At the r²SCAN+rVV10 level, Cs2 P1 S4 [P2$_1$/m, #11] shows a mean atoms-in-molecules (AIM) basin volume for Cs of 38.5 Å^3, a mean atoms-in-molecules (AIM) basin volume for P of 10.2 Å^3 and a mean atoms-in-molecules (AIM) basin volume for S of 34.1 Å^3.
According to r²SCAN, the Mössbauer hyperfine parameters of 189Os in As3 Os2 P1 [Pm, #6] has a site-averaged isomer shift δ$_{IS}$ referenced to a ¹⁸⁹Ir source of 0.57 mm/s.
According to r²SCAN+rVV10, C$_6$H$_{10}$Cl$_4$CuN$_8$ [P2$_1$/c, #14] has a magnetization of 0.036 T.
According to r²SCAN, Cr2 Mo1 V2 [R$\bar{3}$m, #166] has a worst-axis resistivity scaling figure of merit ρ$_0$ × λ of 10.9 ×10⁻¹⁶ Ω m².
At the r²SCAN level, Ba3 Ga3 Ir2 [Cmcm, #63] shows an average net Bader charge per Ba atom of 1.13 e, an average net Bader charge per Ir atom of -1.51 e and an average net Bader charge per Ga atom of -0.13 e.
At the r²SCAN level, Co1 Y4 [Fdd2, #43] shows a magnetization of 0.066 T and a spin polarization at the Fermi level of 44 %.
At the WC level, Ca1 O10 Sr1 Ti4 [P1, #1] (remark: doubtful: it includes the strain energy of another functional's geometry) shows a formation energy from the elements of -3.29 eV/atom.
According to r²SCAN+rVV10, C$_8$H$_{13}$Br$_2$NO$_4$ [P2$_1$, #4] has a V/N of 9.9 Å³ per atom.
At the r²SCAN level, TiPtZn [Cmcm] shows a real part of the relative permittivity at 633 nm of 0.98 and an imaginary relative permittivity (2nk) at 633 nm of 23.
According to DD-RSH-CAM, a S monovacancy (VS) in GeS$_2$ (germanium disulphide) [P4$_2$/nmc, #137] has a trap level E$_t$ − E$_v$ (0/1-) of 1.90 eV, a trap depth E$_c$ − E$_t$ (0/1-) of 0.91 eV, a trap level E$_t$ − E$_v$ (1-/2-) of 2.65 eV and a trap depth E$_c$ − E$_t$ (1-/2-) of 0.16 eV.
At the r²SCAN level, Mn1 Ni1 Rh1 Sn1 [F$\bar{4}$3m, #216] shows a wavelength of the reflectance dip of 410 nm and a dip reflectivity R$_{dip}$ of 33 %.
According to r²SCAN, Co3 Ga8 Pd2 [Cmmm, #65] has a magnetization of 0.005 T and a spin polarization at the Fermi level of -13 %.
According to r²SCAN+rVV10, Mn1 P1 Rb1 [P4/nmm, #129] (300 K) has a median group speed of heat-carrying modes in the direction of poorest heat conduction of 0.95 km s⁻¹ and a median τ of heat-carrying phonons along the direction of lowest κ of 30 ps.
At the r²SCAN + spin-orbit coupling level, free holes in 6H-carborundum [P6$_3$mc, #186] shows a S at carrier concentration 1e+18 cm⁻³ and T = 900 K of 737 uV/K, a S at carrier concentration 1e+19 cm⁻³ and T = 900 K of 538 uV/K, a S at carrier concentration 1e+20 cm⁻³ and T = 900 K of 341 uV/K and a S at carrier concentration 1e+21 cm⁻³ and T = 900 K of 159 uV/K.
According to r²SCAN, O4 Ti1 W1 [P2$_1$, #4] has a unit cell dimension a of 4.876 Å, a unit-cell edge length b of 4.764 Å and a c-axis lattice parameter of 5.253 Å.
At the r²SCAN level, Al3 Ni2 [I4/mmm, #139] shows a formation energy from the elements of -0.53 eV/atom. When Al3 Ni2 (δ, P-3m1) is measured, the formation enthalpy is -282.6 kJ/mol, or -0.5858 eV/atom.
According to r²SCAN+U+rVV10, MnIn2Cl4 [Pbam] has a hole effective mass along [001] of 0.32 m_0, a m*$_h$,a of 0.42 m_0 and an effective mass of holes in the b direction of 0.76 m_0.
At the r²SCAN level, the (100) surface of Zn$_2$TiO$_4$ (dizinc titanate) [P4$_3$22, #95] (top layer half a plane of Zn, then 2 O) shows a Zn surface-atom displacement along the outward normal, referenced to the slab center of -0.28 Å.
At the r²SCAN level, NbFeB3 [Cmcm] shows a maximum local spin magnetic moment μ$_{spin}$ within a sphere of 1.82 Bohr magnetons.
At the r²SCAN level, Co2 Zn1 Zr2 [Immm, #71] shows a rigidity modulus of 48.4 GPa, a modulus of elasticity in tension of 130 GPa, a Poisson ratio (ν) of 0.35, a D$_{calc}$ of 7.67 g/cm^3, a bulk modulus of elasticity of 141 GPa and a universal anisotropy factor A$_U$ of 0.58.
At the MACE-MPA-0 (machine-learned potential) level, IrSn [Pm-3m] shows a V/N of 17.7 Å³ per atom. As measured, IrSn (P63/mmc) has a volume of 19.05 Å³/atom (diffraction).
According to r²SCAN, LaPt2ZnGa [I-4m2] has a small-sphere absorption in water over the 400–700 nm range of 21 μm²/μm³ and a small-sphere absorption in water over the 700–1350 nm range of 5.0 μm²/μm³.
According to r²SCAN, Sc4PS2 [Cmcm] has an ω$_p$ of 2.22 eV, a √⟨v_F²⟩ of 2.30 ×10⁵ m/s, a product of electrical resistivity ρ and carrier mean free path λ of 25.2 ×10⁻¹⁶ Ω m², a min. plasma freq. of 2.09 eV, a largest principal plasma frequency of 2.44 eV and an electrical resistivity times electron mean free path (ρ·λ) for transport along the best axis of 21.5 ×10⁻¹⁶ Ω m².
At the WC level, Cl3 In1 Tl1 [R3, #146] shows a reciprocal of the direction-averaged inverse hole effective mass of 1.087 m_0.
According to r²SCAN+rVV10, As1 Cl6 Rb1 Sr1 [P312, #149] has a convex hull distance ΔE$_{hull}$ of 102 meV/atom, an atomisation energy per atom of 3.34 eV/atom and a D$_{calc}$ of 2.61 g/cm^3.
At the r²SCAN level, Hf1 Pd6 Te1 [P4/mmm, #123] shows a number of electrons in occupied 5d states per Hf atom of 2.7, a normalized first moment of the occupied Hf 5d projected density of states about E$_F$ of -3.34 eV, a number of electrons in occupied 4d states per Pd atom of 9.3, a normalized first moment of the occupied Pd 4d projected density of states about E$_F$ of -2.97 eV, a number of electrons in occupied 5s states per Te atom of 1.8 and a normalized first moment of the occupied Te 5s projected density of states about E$_F$ of -12.28 eV.
At the r²SCAN level, Al11 Ti5 [P4mm, #99] shows an average interband contribution to Im(ε) in the 800–2500 nm range of 36.
According to TASK, a neutral H monovacancy (VH) (site 3 of 3) in H3 I1 Li1 N1 [P2$_1$, #4] (24-atom supercell) has a net spin magnetisation per cell of 1 Bohr magnetons.
According to r²SCAN, the (001) surface of Al1 Cu1 V2 [P2$_1$/m, #11] (top layer CuAl, then 2 V) has an Al surface-atom displacement along the outward normal, referenced to the slab center of 0.09 Å and a Cu surface-atom displacement along the outward normal, referenced to the slab center of -0.12 Å.
According to SevenNet-0 (machine-learned potential), Br1 F2 K3 [Immm, #71] (under uniaxial strain of +4.5% in the [100] direction) (remark: without LO-TO splitting) has a highest-frequency Γ mode without LO–TO splitting of 211 cm⁻¹.
At the r²SCAN level, Au1 Sn1 [Fddd, #70] shows a formation energy from the elements of -0.09 eV/atom. In the lab, Au1 Sn1 (NiAs type, P63/mmc) shows a formation enthalpy of -30.1 kJ/mol (298 K).
According to r²SCAN, a substitutional P impurity at the As site (PAs) in As1 Cu1 Pd1 Sb1 Sr1 [Cmme, #67] (1/6 substitution) has a mean density of states in a window of roughly ±0.4 eV centred on E$_F$ of 0.424 states/eV per atom.